Calculated properties

r2SCAN meta-GGA run on Al6GaAg5 [C2/m] finished: elastic constant (C44) = 40.4 GPa, elastic constant (C55) = 40.3 GPa, elastic constant (C66) = 26.0 GPa, elastic constant (C15) = 10.7 GPa, elastic constant (C25) = -10.3 GPa, elastic constant (C35) = 2.4 GPa
r²SCAN with HSE06 band edges run on SrSi7P10 [P1], Co substituting for Sr finished: emission width at 300 K (hole capture at charge -1) = 0.27 eV
r²SCAN + spin-orbit coupling run on Al2IrRhCo2Mn2 [P-4m2] finished: orbital moments (spins along [110], Al) = 0.004 μB
r²SCAN+U run on double perovskite barium manganese tungstate finished: volume = 13.9 Å³/atom
GW (G0W0@r²SCAN) run on auric chloride [P21/c], +2.25% biaxial strain parallel to (001) finished: calculated band gap = 3.20 eV
r2SCAN meta-GGA run on Sc6SbAs2S3 [C2/m] finished: absorption of a small sphere in water (400 to 700 nm) = 15 μm²/μm³, absorption of a small sphere in water (700 to 1350 nm) = 15 μm²/μm³
Stillinger-Weber (force field) run on Hg4S3Se [P3m1] finished: bulk modulus = 64 GPa
r2SCAN meta-GGA run on Y3Pd2 [R-3] finished: resistivity times mean free path along worst axis = 31.0 ×10⁻¹⁶ Ω m²
r2SCAN meta-GGA run on Ca2GaSn4 [I4/mmm] finished: bulk modulus = 44 GPa
r²SCAN+U run on titanous fluoride [Cmmm] finished: gap slope with pressure = -17.1 meV/GPa, calculated gap slope with log volume = 1.81 eV, calculated least direct gap slope with log volume = 1.75 eV, log moment slope with log volume = 0.17, hydrostatic bulk modulus = 106 GPa
DFT (PBEsol) run on Ag3Mg5 [Cmmm] finished: volume = 18.5 Å³/atom
r²SCAN+rVV10 run on C11H18CdO10 [P-1] finished: bulk modulus = 22 GPa
r²SCAN+U run on tungstic oxide [P2/c] finished: volume = 14.3 Å³/atom [observed: WO3 (P21/c): volume = 13.22 Å³/atom (diffraction)]
r²SCAN+rVV10 shifted to the HSE06 gap run on C14H15ClN2 [P21] finished: refractive index at long wavelengths = 1.70, electronic permittivity = 2.90, refractive index at 589 nm = 1.74, birefringence at long wavelengths = 0.161, birefringence at 589 nm = 0.190, Abbe number = 27
HSE06 hybrid DFT run on TbCsGeBr6 [P312] (remark: 4f levels left out) finished: calculated least direct gap = 4.44 eV
r²SCAN+U shifted to the HSE06 gap run on UCs2F6 [Immm] finished: refractive index at long wavelengths = 1.52, electronic permittivity = 2.31, refractive index at 589 nm = 1.53, birefringence at long wavelengths = 0.014, birefringence at 589 nm = 0.014, Abbe number = 74
r2SCAN meta-GGA run on Mg2Pd2Zn3 [C2/m] finished: quadrupole coupling size (Pd) = 58.1 MHz, highest NQR line (Pd) = 17.4 MHz
r2SCAN meta-GGA run on Mg5Ag2 [Ibam] finished: states at the Fermi level = 0.35 per eV per atom
r2SCAN meta-GGA run on Pt8RhY3 [R3m] finished: states at the Fermi level per eV per atom of its element (Y 4d) = 0.60, states at the Fermi level per eV per atom of its element (Rh 4d) = 1.37, states at the Fermi level per eV per atom of its element (Pt 5d) = 0.49
a hybrid's calculation of manganese's light (HSE06 ΔSCF on r²SCAN+U's structure, scaled to measurement) run on MgSr2TeO6 [C2/m] finished: energy of Mn²⁺'s emission = 1.999 eV
optB86b-vdW run on Nb2PtSi2 [P4/mbm] finished: density of states within about 0.4 eV of the Fermi level = 0.563 states/eV per atom
r²SCAN+U run on Sr2MnTiO6 [Fm-3m], (111) surface, ending in half a plane of Mn over SrO3 finished: surface energy = 1.97 J/m2
r²SCAN + spin-orbit coupling run on ruthenium ditelluride [Pa-3], p-type transport (remark: The undoped crystal's own electrons and holes change the coefficient by 10 μV/K or more up to 10¹⁸ per cm³ at 300 K, up to 10²⁰ at 600 K and up to 10²¹ at 900 K, and the second set's often at heavier doping and lower temperature too. Those values, of which some even have their sign reversed, hang on the gap, and on giving electrons and holes the same relaxation time. r2SCAN usually makes a gap too narrow. HSE06 gives these bands a gap of 0.72 eV) finished: highest power factor over relaxation time (300 K) = 36 ×10¹⁰ W/(m K² s), highest power factor over relaxation time (600 K) = 48 ×10¹⁰ W/(m K² s), highest power factor over relaxation time (900 K) = 47 ×10¹⁰ W/(m K² s)
r2SCAN meta-GGA run on SnSiSe4 [P-42c] (remark: signs depend on the cell's orientation) finished: second-harmonic coefficient (d14) = 24.2 pm/V